Simulation summary

[DFT-r2SCAN] Ta4Mn5Al (space group P4/mmm): energy above hull = 54 meV/atom, cohesive energy = 5.28 eV/atom, states at Fermi level = 0.28 per eV per atom, unenhanced Sommerfeld coefficient = 6.6 mJ/(mol K²), density = 11.75 g/cm³, formation energy with spin-orbit coupling = -0.136 eV/atom
[DFT-r2SCAN] La2Co7 (space group P63/mmc): energy above hull = 97 meV/atom, cohesive energy = 4.48 eV/atom, states at Fermi level = 1.00 per eV per atom, unenhanced Sommerfeld coefficient = 21.15 mJ/(mol K²), density = 8.27 g/cm³
[DFT-r2SCAN] ScCoZn3 (space group P-1): energy above hull = 102 meV/atom, cohesive energy = 2.82 eV/atom, states at Fermi level = 0.51 per eV per atom, unenhanced Sommerfeld coefficient = 5.95 mJ/(mol K²), density = 6.65 g/cm³
[r2SCAN+U] BiMgNi2O6 (space group R3): energy above hull = 31 meV/atom, states at Fermi level = 0.20 per eV per atom, unenhanced Sommerfeld coefficient = 4.6 mJ/(mol K²), density = 6.90 g/cm³, formation energy with spin-orbit coupling = -1.402 eV/atom
[DFT-r2SCAN] VRu3 (space group Pmm2): energy above hull = 90 meV/atom, cohesive energy = 5.99 eV/atom, states at Fermi level = 0.89 per eV per atom, unenhanced Sommerfeld coefficient = 8.40 mJ/(mol K²), density = 10.94 g/cm³
[r2SCAN+rVV10] Sr2LaN2 (space group R-3m): energy above hull = 12 meV/atom, cohesive energy = 4.60 eV/atom, states at Fermi level = 0.17 per eV per atom, unenhanced Sommerfeld coefficient = 2.00 mJ/(mol K²), density = 4.59 g/cm³
[r2SCAN+rVV10] Cs4ThNp3Se8 (space group R-3m): energy above hull = 0.0 meV/atom, cohesive energy = 4.67 eV/atom, states at Fermi level = 0.34 per eV per atom, unenhanced Sommerfeld coefficient = 12.8 mJ/(mol K²), density = 6.48 g/cm³, formation energy with spin-orbit coupling = -1.732 eV/atom
[r2SCAN+rVV10] 4H-NbSe2 (space group P-6m2): energy above hull = 25 meV/atom, cohesive energy = 5.04 eV/atom, states at Fermi level = 0.56 per eV per atom, unenhanced Sommerfeld coefficient = 3.99 mJ/(mol K²), density = 6.20 g/cm³; vs lab value: density 6.28 g/cm³ (layered hexagonal); NbSe2 (P63/mmc): Sommerfeld coefficient 19.08 mJ/(mol K²) (from 0.6 to 10 K, by relaxation calorimetry, on a single crystal)
[r2SCAN+U] Ba6Y3Cu6Co3O22 (space group P2/m): energy above hull = 17 meV/atom, states at Fermi level = 0.09 per eV per atom, unenhanced Sommerfeld coefficient = 8.8 mJ/(mol K²), density = 6.33 g/cm³
[DFT-r2SCAN] Mg6In2Sn (space group P42/mnm): energy above hull = 80 meV/atom, cohesive energy = 2.13 eV/atom, states at Fermi level = 0.43 per eV per atom, unenhanced Sommerfeld coefficient = 9.18 mJ/(mol K²), density = 4.00 g/cm³, formation energy with spin-orbit coupling = -0.094 eV/atom
[DFT-r2SCAN] LaPt2 (space group P6/mmm): energy above hull = 80 meV/atom, cohesive energy = 6.18 eV/atom, states at Fermi level = 1.06 per eV per atom, unenhanced Sommerfeld coefficient = 7.50 mJ/(mol K²), density = 12.74 g/cm³, formation energy with spin-orbit coupling = -1.059 eV/atom; vs lab value: LaPt2 (Fd-3m): Sommerfeld coefficient 1.17 mJ/(mol K²) (low-temperature heat capacity)
[DFT-r2SCAN] LaTi2Zn9 (space group R-3m): energy above hull = 31 meV/atom, cohesive energy = 2.50 eV/atom, states at Fermi level = 0.36 per eV per atom, unenhanced Sommerfeld coefficient = 10.2 mJ/(mol K²), density = 7.02 g/cm³
[DFT-r2SCAN] LaZrNi8B2 (space group P6/mmm): energy above hull = 11 meV/atom, cohesive energy = 5.35 eV/atom, states at Fermi level = 0.46 per eV per atom, unenhanced Sommerfeld coefficient = 13.0 mJ/(mol K²), density = 8.20 g/cm³
[DFT-r2SCAN] Y2TiGaN (space group P4/mmm): energy above hull = 77 meV/atom, cohesive energy = 5.19 eV/atom, states at Fermi level = 0.35 per eV per atom, unenhanced Sommerfeld coefficient = 4.10 mJ/(mol K²), density = 5.40 g/cm³
[DFT-r2SCAN] ScRh3 (space group Pm-3m): energy above hull = 0.0 meV/atom, cohesive energy = 5.73 eV/atom, states at Fermi level = 0.87 per eV per atom, unenhanced Sommerfeld coefficient = 8.16 mJ/(mol K²), density = 9.93 g/cm³
[r2SCAN+rVV10] CmAs (space group Fm-3m): energy above hull = 0.0 meV/atom, cohesive energy = 5.22 eV/atom, states at Fermi level = 0.08 per eV per atom, unenhanced Sommerfeld coefficient = 0.23 ×10⁻⁴ k_B/K per atom, density = 10.37 g/cm³, net moment = 7 μB per formula unit
[DFT-r2SCAN] Zr2RhSi (space group Amm2): energy above hull = 82 meV/atom, cohesive energy = 6.26 eV/atom, states at Fermi level = 0.83 per eV per atom, unenhanced Sommerfeld coefficient = 7.88 mJ/(mol K²), density = 7.10 g/cm³
[DFT-r2SCAN] Sr2Mg15Al2 (space group R-3m): energy above hull = 33 meV/atom, cohesive energy = 1.96 eV/atom, states at Fermi level = 0.33 per eV per atom, unenhanced Sommerfeld coefficient = 14.8 mJ/(mol K²), density = 2.10 g/cm³
[DFT-r2SCAN] VFePt (space group Cmcm): energy above hull = 83 meV/atom, cohesive energy = 5.38 eV/atom, states at Fermi level = 0.61 per eV per atom, unenhanced Sommerfeld coefficient = 4.32 mJ/(mol K²), density = 12.1 g/cm³, formation energy with spin-orbit coupling = -0.372 eV/atom
[DFT-r2SCAN] Rh5Zn6Ga (space group Immm): energy above hull = 73 meV/atom, cohesive energy = 3.68 eV/atom, states at Fermi level = 0.23 per eV per atom, unenhanced Sommerfeld coefficient = 6.5 mJ/(mol K²), density = 10 g/cm³
[DFT-r2SCAN] TlAg2F6 (space group P21/c): energy above hull = 64 meV/atom, cohesive energy = 3.00 eV/atom, states at Fermi level = 0.23 per eV per atom, unenhanced Sommerfeld coefficient = 4.86 mJ/(mol K²), density = 6.02 g/cm³, formation energy with spin-orbit coupling = -1.529 eV/atom
[DFT-r2SCAN] HfTi2Ni (space group P4/mmm): energy above hull = 101 meV/atom, cohesive energy = 5.24 eV/atom, states at Fermi level = 0.95 per eV per atom, unenhanced Sommerfeld coefficient = 8.92 mJ/(mol K²), density = 8.46 g/cm³, formation energy with spin-orbit coupling = -0.154 eV/atom
[DFT-r2SCAN] Nb3Mn (space group Fm-3m): energy above hull = 82 meV/atom, cohesive energy = 5.56 eV/atom, states at Fermi level = 0.98 per eV per atom, unenhanced Sommerfeld coefficient = 9.24 mJ/(mol K²), density = 8.29 g/cm³
[DFT-r2SCAN] YSc2Au (space group Immm): energy above hull = 106 meV/atom, cohesive energy = 4.34 eV/atom, states at Fermi level = 0.83 per eV per atom, unenhanced Sommerfeld coefficient = 7.84 mJ/(mol K²), density = 6.47 g/cm³, formation energy with spin-orbit coupling = -0.467 eV/atom